DFT results

DFT (r2SCAN) gives YCe₂H₆ (space group No. 139) a formation energy of -0.71 eV/atom.

r2SCAN+rVV10 predicts that Er7FeI12 (space group R-3) has an elastic constant (C11) of 45.2 GPa, an elastic constant (C12) of 12.8 GPa, an elastic constant (C13) of 11.8 GPa, an elastic constant (C33) of 44.7 GPa, an elastic constant (C44) of 13.9 GPa and an elastic constant (C14) of 1.9 GPa.

r2SCAN+rVV10 gives Bi₂RhSr₆ (space group No. 189) a computed band gap of 0.00 eV.

DFT (PBEsol) gives RbBrI₆ (space group No. 166) (remark: doubtful) a reflectance at 589 nm of 42.70 %, a refractive index at 589 nm of 3.765 and an extinction coefficient at 589 nm of 1.892.

DFT (r2SCAN) gives Ga₉Hf₂Sc (space group No. 123) a mean interband ε2 from 800 to 2500 nm of 42.

a Pourbaix diagram (r2SCAN+U, with tabulated energies of ions and oxides) predicts that V₂Mg₂CuO₈ (space group No. 14) (pH: 7) has a driving force to decompose in water at pH 7 and 1.23 V of 0.07 eV per atom, a share of its atoms other than O and H that dissolve or leave as gas at pH 7 and 1.23 V of 80 % and a volume of the solids with oxygen that it turns into at pH 7 and 1.23 V, over its own of 0.1.

DFT (r2SCAN) gives Co₃LiGeO₈ (space group No. 166) a volume of 10.1 Å³/atom.

r2SCAN+rVV10 predicts that InLiRb₂P₂ (space group No. 72) has a field gradient Vzz (Rb) of -1.30 ×10²¹ V/m², a field gradient's asymmetry (Rb) of 0.86, a quadrupole coupling size (Rb) of 4.19 MHz, a highest NQR line (Rb) of 2.33 MHz, a field gradient Vzz (Li) of 0.093 ×10²¹ V/m² and a field gradient's asymmetry (Li) of 0.80.

r2SCAN+U+rVV10 predicts that Mn₅O₉F (space group No. 1) has an energy above hull of 124 meV/atom and a density of 4.54 g/cm³.

DFT (r2SCAN) predicts that Ba2In2Sn2As (space group C2/m) has a states at the Fermi level per eV per atom of its element (As 4p) of 0.053.

DFT (r2SCAN) predicts that Hf3Cr2Ga6 (space group Pmmn) has a largest spin moment within a sphere of 2.97 μB, a mean spin splitting in the top 1 eV of filled states of 0.059 eV, a mean spin splitting in the bottom 1 eV of empty states of 0.050 eV, a largest spin polarisation of a current of 10 % and a best other order less best altermagnet of 29 meV per magnetic atom.

r2SCAN0 predicts that CdPd7BrF15 (space group P1) has a largest atomic moment of 1.52 μB, a magnetisation of 0.07 T and a lead of parallel spins over the best other order of -31 meV per magnetic atom.

DFT (r2SCAN) predicts that ZnOs₂U₂ (space group No. 71) has a reflectance (450 nm) of 55 %, a reflectance (550 nm) of 55 %, a reflectance (633 nm) of 56 % and a reflectance (650 nm) of 56 %.

DFT (r2SCAN) gives Ag7NbS6 (space group P1) an electron density of states mass of 0.28 m_e, an effective density of conduction states at 300 K of 3.7e+18 per cm³, a distance to the next conduction band of 0.31 eV, a hole mass of 1.7 m_e, a hole density of states mass of 2.8 m_e and an effective density of valence states at 300 K of 1.2e+20 per cm³.

DFT (r2SCAN) predicts that W₆Ti₇O₃₀ (space group No. 143) has a formation energy of -2.72 eV/atom.

rev-vdW-DF2 predicts that C₆H₁₄N₈NiO₂ (space group No. 14) (at a pressure of 2 GPa) (remark: doubtful) has a hole mass (harmonic mean over directions) of 6.654 m_e.

DFT (r2SCAN) predicts that In₂Cu (space group No. 225) has a colour CIELAB (L*) of 91, a colour CIELAB (a*) of -5, a colour CIELAB (b*) of -3 and a colour CIELAB (C*) of 5.

r2SCAN0 gives stannite-type SnCdCu₂Te₄ a computed smallest direct gap of 1.430 eV.

DFT (r2SCAN) predicts that CrAcPoO₆ (space group No. 163) has a mean Bader charge (Cr) of 1.94 e, a mean Bader charge (Ac) of 2.42 e, a mean Bader charge (Po) of 2.86 e and a mean Bader charge (O) of -1.20 e.

r2SCAN+rVV10 with HSE06 band edges gives Se vacancy in ZnIn2Se2S2 (space group P1) (site 1a at 0.92 0.86 0.27, in the growth that favours it most) a formation energy with Fermi level at valence band top (charge +2) of 0.40 eV, a formation energy with Fermi level at valence band top (charge +1) of 1.31 eV, a formation energy with Fermi level at valence band top (charge 0) of 1.52 eV, a formation energy with Fermi level at valence band top (charge -1) of 3.81 eV and a formation energy with Fermi level at valence band top (charge -2) of 6.08 eV.

r2SCAN+U gives Sr3Hf2VO9 (space group C2/m) a formation energy of -3.44 eV/atom.

hybrid DFT (HSE06) gives GaSiCN (space group No. 156) (with the lattice vectors of AlSiCN) a computed smallest direct gap of 4.516 eV.

DFT (r2SCAN) gives NbTaC₂ (space group No. 123) a superconducting gap of 2.3 meV, a gap spread of 28 %, a London penetration depth of 35 nm, a coherence length of 42 nm, a Sommerfeld coefficient with phonon enhancement of 6.1 mJ/(K² mol of formula units) and a states of both spins at Fermi level of 0.33 per eV per atom.

DFT (r2SCAN) predicts that GaNiEr (space group No. 62) has an electrons per atom (filled shells, Ga 4p) of 2.5 and a band centre from the Fermi level (filled shells, Ga 4p) of -2.52 eV.